DFT results

formula, space group, case, theory, result, observed
YbPdLi4, "F-43m, No. 216", -, DFT-r2SCAN, formation energy -0.08 eV per atom, -
BaLa2S4 (100), "I-42d, No. 122", -, DFT-r2SCAN, surface energy per unit area 0.65 J m-2, -
CdGeBi2, "I-42d, No. 122", -, r2SCAN+rVV10, theoretical band gap with SOC 0.00 eV, -
CuAg2ZnGa, "Imm2, No. 44", -, DFT-r2SCAN, hyperbolic window width 0.00 eV; mean imaginary part of the interband dielectric function from 800 to 2500 nm 33, -
YHf2B6, "P6/mmm, No. 191", -, DFT-PBEsol, lowest ω_opt(Γ) (< 0 if imaginary) 161.1 cm⁻¹; ab-plane electron-phonon resistivity at 300 K 6.470 micro-ohm cm; c-axis ρe-ph at 300 K 7.977 micro-ohm cm; electron-phonon coupling constant λ 0.208; electronic MFP λe (T = 300 K) 22.30 nm, -
SrAuAl2, Cmcm, -, DFT-r2SCAN, plasma frequency ωp 4.25 eV; root mean square (RMS) electron velocity on the Fermi surface 6.67 ×10⁵ m/s; resistivity–mean free path product (ρλ) 19.6 ×10⁻¹⁶ Ω m²; lowest free-carrier plasma energy 3.73 eV; largest intraband plasma frequency 4.85 eV; ρλ product along the best axis 16.1 ×10⁻¹⁶ Ω m², -
cobalt(II) fluoride, "Pnma, No. 62", -, r2SCAN+U, volume per atom 12.0 A^3/atom, "CoF2 (P42/mnm): volume 11.68 Å³/atom (293 K, diffraction)"
ordered Ge0.25Si0.75, "P2/m, No. 10", "biaxially strained by -1.5% in the (010) plane, cell otherwise fixed", PET-OMat-S (machine-learned potential), lowest ω_opt(Γ) (< 0 if imaginary) 74.56 cm⁻¹, -
potassium bifluoride, "R-3m, No. 166", -, DFT-r2SCAN, volume per atom 17.0 A^3/atom, KHF2 (I4/mcm): volume 13.68 Å³/atom (diffraction)
TiRhSn, P63/mmc, -, DFT-r2SCAN, ρ × λ (worst axis) 19.4 ×10⁻¹⁶ Ω m², -
CaBi2S2F4, "I4/mmm, No. 139", -, DFT-r2SCAN, valence-band separation Ev1 − Ev2 0.57 eV, -
LiMnCrF6, P-31c, -, r2SCAN+U, mean Mn spin magnetic moment including the spin polarization it induces 5 μB; mean Cr spin magnetic moment including the spin polarization it induces 3 μB, -
TaZn2In, "P4/mmm, No. 123", -, DFT-r2SCAN, occupation n_5p per In atom 2.8; centroid of the occupied In 5p PDOS (EF = 0) -4.22 eV, -
C12H18BrN4O3Re, "P-1, No. 2", -, r2SCAN+rVV10, formation energy -0.29 eV per atom, -
MgY2, "I4/mmm, No. 139", "biaxial ε∥ = +1.5%, (100) plane", DFT-r2SCAN, c-axis lattice parameter 12.80 Å; ρ 3.705 g/cm3; average nearest-neighbor distance 3.300 Å; shortest center-to-vertex distance in the Y coordination polyhedron 3.300 Å; longest Y–neighbour distance in the first coordination sphere 3.905 Å; strain along the (100) plane normal -1.319 %, -
ordered Cs0.5K1.5Se, "P-4m2, No. 115", -, DFT-HSE06, theoretical Eg 2.65 eV, -